First-principles data

CuYSb2 (P4/nmm) by Eliashberg theory (on r2SCAN's linear response, with PBEsol's spin-orbit correction) -> Sommerfeld coefficient γ (r2SCAN, SOC-corrected where applicable) 4.12 mJ/(mol K²), superconducting transition temperature from anisotropic Eliashberg theory in r2SCAN, including any correction for spin-orbit coupling 0.4 K, total EPC strength 0.42, T_c from the isotropic Eliashberg equations using r2SCAN with any SOC correction applied 0.2 K, r2SCAN London penetration depth λ_L in the clean limit, including any SOC correction 50 nm, intrinsic coherence length ξ_0 (r²SCAN, SOC-corrected where applicable) 3148 nm
Al3AsTe3 (Cm), T = 300 K by r2SCAN+rVV10 -> median phonon mean free path for heat conduction 45 nm, median v_g of heat-carrying phonons 1.7 km/s, median τ of heat-carrying phonons 27 ps
Re2Ba6N6O (R-3), under biaxial strain of +0.8% in the (0001) plane by DFT-PBEsol -> calculated E_g 0.00 eV
CdLi2Ge (Fm-3m) by DFT (r2SCAN) -> mean atoms-in-molecules (AIM) basin volume for Li 3.5 Å3, mean atoms-in-molecules (AIM) basin volume for Cd 26.1 Å3, mean atoms-in-molecules (AIM) basin volume for Ge 32.0 Å3
GaZnMn2 (110) (Fm-3m), film thickness 4.1 Å by DFT (r2SCAN) -> mean density of states in a window of roughly ±0.2 eV centred on E_F 0.603 states/eV per atom, largest local spin magnetic moment μ_spin 4.128 μ_B
Zn2AuCu (P4/mmm) by DFT (r2SCAN) (remark: metallic, and in good metals electrons carry most of the heat) -> ratio of bulk to shear moduli (K/G) 3.66, longitudinal speed of sound 3.99 km/s, transverse acoustic velocity 1.79 km/s, average elastic wave velocity v_m 2.01 km/s, θ_Debye 248 K, κ_min 0.72 W/(m·K)
C15H10N2OS (P-1) by r2SCAN+rVV10 -> E_f 0.04 eV atom⁻¹
Ag2ZrSe2O6F2 (Cmce), O_i center, in equilibrium with the competing phases the host would decompose into by r2SCAN with HSE06 band edges (remark: further charges may be stable) -> E_form (E_F at midgap) 1.60 eV
Ga10Ru3Yb2 (P4/mbm) by DFT (r2SCAN) -> N(E_F) including spin-orbit coupling 1.00 per eV per atom
Mn5Sb4 (P-6m2) by DFT (r2SCAN) -> V/N 20.7 Å³/atom
CuCoHfSc (F-43m) by DFT (r2SCAN) -> E_f -0.25 eV atom⁻¹
BaCa2RhO5 (Immm) by DFT (r2SCAN) -> electron effective mass for density of states calculations 5.4 m₀, effective DOS N_c (T = 300 K) 3.1e+20 per cm³, energy separation to the next conduction band of the same spin 0.06 eV, hole effective mass m_h* 3.3 m₀, hole density-of-states effective mass 6.1 m₀, effective DOS N_v (T = 300 K) 3.8e+20 per cm³
Au2Se4O11 (C2/c), Cu_i center by r2SCAN with HSE06 band edges (remark: further charges may be stable) -> unpaired electron count at charge +2 1, unpaired electron count at charge +1 0.00, unpaired electron count at charge 0 1
GaBa2Ge (Amm2) by DFT (r2SCAN) -> V/N 34.3 Å³/atom
Ir4Ru4Co (I4/mmm) by DFT (r2SCAN) -> free-carrier plasma energy without interband screening 6.18 eV, lowest of the three principal unscreened plasma energies 6.00 eV, LSPR quality factor −ε′/ε″ (λ = 633 nm) 0.60, solar absorptivity of the opaque material 22 %, luminous transmittance of a 10 nm thick film 8 %, bandwidth of hyperbolic dispersion 0.00 eV
Zn2CdMg5O8 (P4/mmm), external pressure of 10 GPa by DFT-PBEsol -> lowest zone-centre optic mode frequency (negative when imaginary) 72.45 cm^-1
CoMn8 (I4/mmm) by DFT (r2SCAN) -> product of resistivity and electron mean free path along the least favourable axis 13.9 ×10⁻¹⁶ Ω m²
Rb6OSe2 (P-3m1) by r2SCAN+rVV10 shifted to the HSE06 gap -> calculated onset energy in excess of the band gap E_g 0.07 eV, photon energy hν at the 10 per micron onset of direct absorption 3.67 eV, 589 nm absorption coefficient due to k-conserving transitions 0.00 per μm, limiting efficiency of a 0.5-micrometre-thick solar cell based on the direct absorption spectrum 7.3 %
AgBC4N4 (P-43m), under biaxial strain of -0.8% in the (001) plane by DFT-PBEsol -> median of the optical transition energies 7.559 eV, strain energy per atom 0.129 meV atom⁻¹, average in-plane stress (tensile positive) -0.107 GPa
HfSc2SrO6 (R-3) by hybrid DFT (HSE06) -> calculated E_g 6.19 eV
CsCu2AsO4 (I-42d) by r2SCAN+U -> shear modulus μ 6 GPa, Young modulus 16 GPa
Yb2GeSe4 (100) (P21/m), terminated by Ge (out of YbGe) over 2 Se, Yb (out of YbGe) and Yb by r2SCAN+rVV10 -> tensile surface stress τ averaged over in-plane directions 1.3 N/m
A-type Y2O3 by DFT (r2SCAN) -> bulk elastic modulus 151 GPa; vs lab value: Y2O3 (C-type cubic bixbyite, Ia-3): bulk modulus 147 GPa (powder, high-pressure XRD)
RbCuAlP2O8 (P21/c) by DFT (r2SCAN) -> 11 component of the elastic stiffness tensor in Voigt notation 99.5 GPa, 12 component of the elastic stiffness tensor in Voigt notation 40.1 GPa, 13 component of the elastic stiffness tensor in Voigt notation 32.8 GPa, 22 component of the elastic stiffness tensor in Voigt notation 158 GPa, 23 component of the elastic stiffness tensor in Voigt notation 51.6 GPa, 33 component of the elastic stiffness tensor in Voigt notation 97.5 GPa
ZrTb3Na3S8 (R-3m) by DFT (r2SCAN) -> electron effective mass m* 0.77 m₀
CaTi(PO4)2 (C2/m) by DFT (r2SCAN) -> electron effective mass m* 3.40 m₀
PbGaF5 (C2/c) by PBEsol+D3(BJ) -> calculated lowest direct band-gap energy E_dir 4.370 eV
C8H8Cu2N8 (10-2) (P21/c), terminated by N (out of CNH) over CH (out of CNH) and H by r2SCAN+rVV10 -> γ_surf 0.33 J m-2
Ta16Al7InO48 (Fmmm) by DFT (r2SCAN) -> E_f -3.01 eV atom⁻¹
Au7InGe2 (I4/mmm) by DFT (r2SCAN) -> imaginary part of the dielectric constant due to interband transitions at 3 eV 9.1, imaginary part of the dielectric constant due to interband transitions at 5 eV 5.1
C11H12O3 (P21) by r2SCAN+rVV10 -> effective mass m_n* for electrons 3° away from the a axis 17 m₀, electron effective mass m_e* along the b direction 35 m₀
FeMgF4 (010) (Cmmm), terminated by F over MgFeF2, from the bulk band edges by r2SCAN+U -> valence band maximum below the vacuum level 6.16 eV